{"compound": "CsCdCO3F", "space_group": "P-6m2, No. 187", "method": "SevenNet-0+D3(BJ) (machine-learned potential)", "volume [Å³/atom]": 15.9}
{"compound": "Hf3Sn", "space_group": "Pm-3m, No. 221", "method": "HSE06", "volume [Å³/atom]": 21.4}
{"compound": "Ga4NP2Sb", "space_group": "P-4m2, No. 115", "method": "HSE06", "volume [Å³/atom]": 19.5}
{"compound": "Ca2FePdO6", "space_group": "P21/c, No. 14", "method": "r²SCAN+U", "volume [Å³/atom]": 11.2}
{"compound": "C12H14I2N2O8", "space_group": "P-1, No. 2", "method": "r²SCAN+rVV10", "volume [Å³/atom]": 10.8, "lab value": "volume = 11.61 Å³/atom (298 K, diffraction)"}
{"compound": "Ti3Sn", "space_group": "I4/mmm, No. 139", "method": "PET-OMAD-S (machine-learned potential)", "volume [Å³/atom]": 17.4}
{"compound": "Ti6TaIr5", "space_group": "Cmmm, No. 65", "method": "r2SCAN", "volume [Å³/atom]": 15.1}
{"compound": "AcRhH6", "space_group": "R-3m, No. 166", "method": "r2SCAN", "volume [Å³/atom]": 10.1}
{"compound": "K2Cu2VTe4", "space_group": "C222, No. 21", "method": "r²SCAN+rVV10", "volume [Å³/atom]": 28.4}
{"compound": "NaSnH", "space_group": "P21/m", "method": "vdW-DF", "volume [Å³/atom]": 23.5}
{"compound": "MgSn4SeTe4", "space_group": "I4mm, No. 107", "method": "AM05", "volume [Å³/atom]": 29.4}
{"compound": "C18H12BeN2O2S2", "space_group": "Aea2, No. 41", "method": "r²SCAN+rVV10", "volume [Å³/atom]": 10.5}
{"compound": "C4H12Si", "space_group": "Pnma, No. 62", "system": "at 4 GPa", "method": "SevenNet-l3i5+D3(BJ) (machine-learned potential)", "volume [Å³/atom]": 6.9}
{"compound": "Hf3VFe8", "space_group": "R3m, No. 160", "method": "r2SCAN", "volume [Å³/atom]": 14.1}
{"compound": "Ag2CuPdCl6", "space_group": "P1, No. 1", "method": "r²SCAN+rVV10", "volume [Å³/atom]": 22.3}
{"compound": "ScCu5", "space_group": "F-43m, No. 216", "method": "r²SCAN-L", "volume [Å³/atom]": 13.4}
{"compound": "Pb2NbIrO6", "space_group": "P4/mmm, No. 123", "system": "P4/mmm order with 33% unlike pairs", "method": "CHGNet 0.3.0 (machine-learned potential)", "volume [Å³/atom]": 13.5}
{"compound": "LaCu4Ag8", "space_group": "I4/mmm", "method": "r2SCAN", "volume [Å³/atom]": 16.9}
{"compound": "Ru3Ge", "space_group": "Pm-3m, No. 221", "method": "SevenNet-l3i5 (machine-learned potential)", "volume [Å³/atom]": 14.3}
{"compound": "α-FePO4", "method": "HSE06", "volume [Å³/atom]": 14.6, "lab value": "volume = 13.66 Å³/atom (293 K, diffraction)"}
{"compound": "MgTe", "space_group": "Fm-3m, No. 225", "system": "+0.5% biaxial strain in the (001) plane", "method": "LDA", "volume [Å³/atom]": 25.1, "lab value": "unstrained MgTe (P63mc): volume = 32.42 Å³/atom (diffraction)"}
{"compound": "CuGe", "space_group": "P213", "method": "r2SCAN", "volume [Å³/atom]": 14.8}
{"compound": "HfNiSn", "space_group": "P63/mmc, No. 194", "method": "r2SCAN", "volume [Å³/atom]": 17.4, "lab value": "HfNiSn (F-43m): volume = 18.76 Å³/atom (diffraction)"}
{"compound": "TaCo2Al5", "space_group": "I4/mmm, No. 139", "method": "r2SCAN", "volume [Å³/atom]": 13.5}